First-principles data

| Crystal | Symmetry | observed | Method | Remark | Result |
|---|---|---|---|---|---|
| CsRbHfO3 | C2/c | - | r2SCAN | - | energy above the convex hull 19 meV per atom; cohesive energy 5.40 eV per atom; density 5.80 g/cc; spin-orbit-corrected formation energy per atom -2.683 eV per atom |
| Na2HP3O9 | P-1 | - | r2SCAN | - | energy above the convex hull 0.0 meV per atom; cohesive energy 4.92 eV per atom; density 2.53 g/cc |
| LiMnInCl6 | P42nm | - | r2SCAN+U | - | energy above the convex hull 22 meV per atom; density 3.13 g/cc |
| T′-La2CuO4 | I4/mmm | La2CuO4 (Cmce): density 7.03 g/cm³ (single crystal, annealed in N2) | r2SCAN | - | energy above the convex hull 0.0 meV per atom; cohesive energy 6.18 eV per atom; density 6.69 g/cc |
| C18H22NiO14 | P-1 | - | r2SCAN+rVV10 | - | energy above the convex hull 154 meV per atom; cohesive energy 4.89 eV per atom; density 1.82 g/cc |
| Cs3LaPm2Te6 | C2/m | - | r2SCAN+rVV10 | 4f levels left out | energy above the convex hull 1 meV per atom; density 5.33 g/cc; spin-orbit-corrected formation energy per atom -1.696 eV per atom |
| BPS4 | I222 | density 1.98 g/cm³ (α, orthorhombic, experimental, not X-ray) | r2SCAN+rVV10 | - | energy above the convex hull 12 meV per atom; cohesive energy 4.05 eV per atom; density 2.17 g/cc |
| Cs2CaCe2S6 | C2/m | - | r2SCAN+rVV10 | - | energy above the convex hull 32 meV per atom; cohesive energy 4.81 eV per atom; density 3.66 g/cc |
| SrMnO3 | C2221 | - | r2SCAN+U | - | energy above the convex hull 0.0 meV per atom; density 5.42 g/cc |
| RbIO2F2 | Pca21 | formation enthalpy -875.3 kJ/mol (298 K, solution calorimetry) | r2SCAN | - | energy above the convex hull 0.0 meV per atom; cohesive energy 3.12 eV per atom; density 4.12 g/cc; spin-orbit-corrected formation energy per atom -1.538 eV per atom |
| CdZn7Se8 | F-43m | - | r2SCAN | - | energy above the convex hull 12 meV per atom; cohesive energy 2.80 eV per atom; density 5.32 g/cc |
| Mn2NbV3O12 | P1 | - | r2SCAN+U | - | energy above the convex hull 18 meV per atom; density 4.34 g/cc |
| AlPuO3 | Pm-3m | - | r2SCAN | - | energy above the convex hull 23 meV per atom; cohesive energy 6.48 eV per atom; density 10.09 g/cc; spin-orbit-corrected formation energy per atom -3.378 eV per atom |
| KCuP2O6 | C2/c | - | r2SCAN | - | energy above the convex hull 62 meV per atom; cohesive energy 4.92 eV per atom; density 3.00 g/cc |
| CrAsO4 | Imma | - | r2SCAN+U | - | energy above the convex hull 17 meV per atom; density 4.13 g/cc |
| NaSn2IBr4 | C2/m | - | r2SCAN+rVV10 | - | energy above the convex hull 30 meV per atom; cohesive energy 2.92 eV per atom; density 4.84 g/cc; spin-orbit-corrected formation energy per atom -0.979 eV per atom |